Computed values

- Sr₂Zn₅Si (Cmcm, No. 63): r2SCAN meta-GGA formation energy -0.28 eV/atom
- LaVI₅O₁₆ (P2₁/c, No. 14): r²SCAN, corrected for spin-orbit coupling formation energy -1.02 eV/atom
- TlAg₁₆Ga₇B₈Se₃₂ (I4̄, No. 82): HSE06 hybrid DFT formation energy -0.35 eV/atom
- Ag₂HgGeS₄ (Pc, No. 7): r2SCAN meta-GGA formation energy -0.30 eV/atom
- TlCu₃O₂ (P3̄m1, No. 164): WC (remark: doubtful: it includes the strain energy of another functional's geometry) formation energy -0.36 eV/atom
- CaAl₂SnO₆ (R3, No. 146): MACE-MPA-0 (machine-learned potential) formation energy -2.70 eV/atom
- Pd₅AlSe (P4/mmm, No. 123): r2SCAN meta-GGA formation energy -0.48 eV/atom
- beta-Mg₂Si: PET-OMAD-S (machine-learned potential) formation energy -0.16 eV/atom; vs experiment: formation enthalpy -67 kJ/mol
- La₂Rh₃IrSn₄ (P4̄m2, No. 115): r2SCAN meta-GGA formation energy -0.78 eV/atom
- Cu₂CdSiS₄ (I4̄2m, No. 121): r2SCAN meta-GGA formation energy -0.64 eV/atom
- Ti4Pt2B9 (P3m1): r2SCAN meta-GGA formation energy -0.83 eV/atom
- Zr₃S (Cmcm, No. 63): r²SCAN+rVV10 formation energy -0.94 eV/atom
- Pt₂Al (Cmc2₁, No. 36): r2SCAN meta-GGA formation energy -0.72 eV/atom; vs experiment: Pt2Al (Pmma): formation enthalpy -264 kJ/mol (quoted from the de Boer 1988 and Pretorius 1991 compilations)
- La2CoRhO6 (P21/c): r²SCAN+U formation energy -2.52 eV/atom
- Li4MgCd3 (P-4m2): r2SCAN meta-GGA formation energy -0.22 eV/atom
- SmAg(C₂O₄)(SO₄)·2H₂O (P2₁/c, No. 14): r²SCAN+rVV10 formation energy -1.59 eV/atom